Computed values

## trigonal Sr3OS2 [P-3m1]
DFT-HSE06 results
theoretical band-gap energy: 3.46 eV

## hexagonal V2InC [P6_3/mmc]
DFT-r2SCAN results
N(E) within ~0.4 eV of EF: 0.665 states/eV per atom

## rhombohedral SnGe2Si7 [R3m]
PET-OMat-S (machine-learned potential) results
lowest Γ-point phonon frequency excluding acoustic modes (imaginary reported as negative): 50.85 cm-1
isotropic average of the lattice thermal conductivity tensor at room temperature: 30.26 W m⁻¹ K⁻¹
lattice thermal conductivity κ⊥ (normal to c) at room temperature: 38.64 W m⁻¹ K⁻¹
κph ∥ c at room temperature: 13.50 W m⁻¹ K⁻¹
average lattice thermal conductivity of the isotopically pure crystal at room temperature: 34.33 W m⁻¹ K⁻¹

## rhombohedral NiCo3O8 [R-3m]
r2SCAN+U+rVV10 results
closest Co–O contact distance: 1.86 angstrom
closest Ni–O contact distance: 1.86 angstrom

## monoclinic ZrSi2S6 [C2/c]
r2SCAN+rVV10 results
ρ: 2.17 g cm⁻³
formation energy with respect to competing phases: 107 meV per atom
cohesion energy: 4.78 eV atom⁻¹

## orthorhombic Mg2Pd2InGa [Pmc2_1]
DFT-r2SCAN results
closest Pd–Ga contact distance: 2.57 angstrom
closest Mg–Pd contact distance: 2.63 angstrom
closest Pd–In contact distance: 2.78 angstrom

## rhombohedral GaSb2Se [R3m]
SevenNet-l3i5 (machine-learned potential) results
average volume per atom: 27.8 Å³/atom

## CdO [Fm-3m]
vdW-DF3-opt2 results
remark: the same as without the splitting, since it is a metal in vdW-DF3-opt2
highest zone-centre mode frequency (LO/TO splitting included): 253 cm-1
measured: zone-centre LO phonon = 527 cm⁻¹ (cubic)

## monoclinic CaTa2O6 (calcium metatantalate) [C2/m], positive charge carriers (holes)
HSE06 + SOC results
(S²σ/τ)_max at room temperature: 16 ×10¹⁰ W/(m K² s)
(S²σ/τ)_max at T = 600 K: 35 ×10¹⁰ W/(m K² s)
(S²σ/τ)_max at T = 900 K: 42 ×10¹⁰ W/(m K² s)

## triclinic AuTiF6 [P-1]
r2SCAN+U+rVV10 results
largest local spin moment inside an integration sphere: 0.61 μB

## rhombohedral Ba2ThSnO6 [R-3]
DFT-r2SCAN results
average volume per atom: 16.2 Å³/atom

## yavapaiite-type BaHf(PO4)2, (101) slab, O-terminated, with O and 2 O beneath, from the bulk band edges
DFT-r2SCAN results
E_vac − E_VBM: 7.81 eV

## hexagonal Sc6SiBi2 [P-62m]
DFT-r2SCAN results
ρ: 5.71 g cm⁻³

## amorphous Si60B40 at 2.215 g/cm³
r2SCAN with HSE06's shift results
remark: a learned potential made the glass; this method failed a lab check: refractive index
refractive index at 633 nm: 3.772

## a-Ge30Sb33S37 (at.%)
r2SCAN+rVV10 results
remark: a learned potential made the glass
mass density: 4.57 g cm⁻³

## tetragonal Rb2TeI2Br4 [I4/mmm]
r2SCAN+rVV10 results
energy above the ground-state hull: 11 meV per atom
cohesion energy: 2.52 eV atom⁻¹
ρ: 4.32 g cm⁻³
formation enthalpy with spin-orbit coupling: -1.066 eV atom⁻¹

## triclinic NaTlHg2Cl8 [P-1]
r2SCAN+rVV10 results
energy above the ground-state hull: 23 meV per atom
cohesion energy: 2.36 eV atom⁻¹
ρ: 4.73 g cm⁻³
formation enthalpy with spin-orbit coupling: -1.059 eV atom⁻¹

## hexagonal YNi6Si4 [P-6m2]
DFT-r2SCAN results
energy below which phonons contribute half of the electrical resistivity at 77 K: 18 meV

## orthorhombic HgCd2S3 [Cmc2_1], positive charge carriers (holes)
r2SCAN + SOC results
remark: The undoped crystal's own electrons and holes change the coefficient by 10 μV/K or more up to 10¹⁸ per cm³ at 900 K, and the second set's often at heavier doping and lower temperature too. Those values hang on the gap, and on giving electrons and holes the same relaxation time. r2SCAN usually makes a gap too narrow. HSE06 gives these bands a gap of 1.60 eV
S at carrier concentration 1e+18 cm⁻³ and T = 600 K: 671 μV K⁻¹
S at carrier concentration 1e+19 cm⁻³ and T = 600 K: 473 μV K⁻¹
S at carrier concentration 1e+20 cm⁻³ and T = 600 K: 280 μV K⁻¹
S at carrier concentration 1e+21 cm⁻³ and T = 600 K: 114 μV K⁻¹

## tetragonal Ir3Si [I4/mcm], (112) slab
DFT-PBEsol results
WF: 5.13 eV

## Nb7Mo [P4/mmm]
GFN1-xTB (tight binding) results
average volume per atom: 18.6 Å³/atom

## tetragonal Zr5TiRu4 [P4/mmm]
DFT-r2SCAN results
maximum ρλ over the transport axes: 37.8 ×10⁻¹⁶ Ω m²

## monoclinic La2Co3Ru [Cm]
DFT-r2SCAN results
plasma frequency: 1.78 eV
root-mean-square Fermi velocity: 1.69 ×10⁵ m/s
resistivity–mean free path product (ρλ): 29.4 ×10⁻¹⁶ Ω m²
lowest Drude plasma frequency: 1.53 eV
ωp,max: 1.95 eV
figure of merit ρλ along the optimal transport axis: 26.5 ×10⁻¹⁶ Ω m²

## TiFeRuGa [I-4m2]
DFT-r2SCAN results
plasma frequency: 1.84 eV
root-mean-square Fermi velocity: 2.54 ×10⁵ m/s
resistivity–mean free path product (ρλ): 43.5 ×10⁻¹⁶ Ω m²
lowest Drude plasma frequency: 1.06 eV
ωp,max: 2.13 eV
figure of merit ρλ along the optimal transport axis: 31.7 ×10⁻¹⁶ Ω m²

## CsHS2O6F2 [C2/c], electrons
r2SCAN + SOC results
(S²σ/τ)_max at room temperature: 3.1 ×10¹⁰ W/(m K² s)
(S²σ/τ)_max at T = 600 K: 8.7 ×10¹⁰ W/(m K² s)
(S²σ/τ)_max at T = 900 K: 16 ×10¹⁰ W/(m K² s)

## orthorhombic Li2MgCdBiSb [Pmm2], +5.4% shear, axes [001] and [100]
DFT-HSE06 results
lowest Γ-point phonon frequency excluding acoustic modes (imaginary reported as negative): 49.72 cm-1

## tetragonal Nb2CuSn [P4/mmm]
DFT-r2SCAN results
real dielectric function ε1(633 nm): 0.32
imaginary part of the dielectric function at 633 nm: 17

## cubic Rb2LiAsF6 [Fm-3m], [001] axis strained uniaxially by -3.6%
r2SCAN+D3(BJ) results
E_strain: 3.736 meV per atom
uniaxial stress (tension positive): -2.213 GPa

## orthorhombic MgZn2O3 [Pmn2_1], (100) slab, 9.7 Å thin film
DFT-HSE06 results
theoretical Eg (direct): 3.303 eV
measured: MgZn2O3 (alloy, P63mc): band gap = 3.99 eV (film, optical transmission)

## ZnMn2O4 [I41/a]
r2SCAN+U and HSE06 results
high-frequency dielectric constant: 4.71
ε_ion: 6.12
n: 2.17
refractive index anisotropy (Δn): 0.187
sub-gap reflectivity R: 0.136
electronic polarizability: 9.90 Å³ per formula unit
measured: ZnMn2O4 (I41/amd): refractive index = 2.35 (at 589 nm, middle principal value)

## orthorhombic SnTeSe [Pnma]
r2SCAN+rVV10 results
electric field gradient (EFG) Vzz at tin nuclei: 7.57 ×10²¹ V/m²
ηQ(Sn): 0.79
electric field gradient (EFG) Vzz at tellurium nuclei: -63.8 ×10²¹ V/m²
ηQ(Te): 0.07
electric field gradient (EFG) Vzz at selenium nuclei: -6.60 ×10²¹ V/m²
ηQ(Se): 0.56

## hexagonal Zr6NiP2 [P-62m]
DFT-r2SCAN results
reflectance at 450 nm: 51 %
reflectance at 550 nm: 55 %
reflectance at 633 nm: 53 %
reflectance at 650 nm: 53 %